Simulation summary

Crystal, Space group, Functional, Remark, Highest phonon wavenumber at q = 0 (without LO–TO splitting) [cm-1], experimental value
rock-salt KCl, -, DFT (PBE), without LO-TO splitting, 129, highest zone-centre phonon 145.4 cm⁻¹
B2NP, P-4m2, GFN1-xTB (tight binding), without LO-TO splitting, 945, -
NaAlMo2O8, P-3m1, r2SCAN meta-GGA, without LO-TO splitting, 1012, -
SrSbO2Br, Cmcm, HSE06 hybrid DFT, without LO-TO splitting, 601, -
BaPb2As2, P-3m1, DFT (PBEsol), without LO-TO splitting, 133, -
rock-salt NaF, -, DFT (PBEsol), without LO-TO splitting, 244, highest zone-centre phonon 250.5 cm⁻¹
RbTlO2, R-3m, PET-OMAD-S (machine-learned potential), without LO-TO splitting, 409, -
ordered In0.5Al0.5N, P3m1, DFT (PBEsol), without LO-TO splitting, 707, -
LiSbO3, C2/m, r2SCAN meta-GGA, without LO-TO splitting, 674, -
ZrWC2, P-6m2, PET-OMat-S (machine-learned potential), without LO-TO splitting, 728, -
InO(OH), Pmn21, r2SCAN meta-GGA, without LO-TO splitting, 2579, -
ordered Nb0.25Ta0.75, P4/mmm, DFT (PBEsol), without LO-TO splitting, 195, -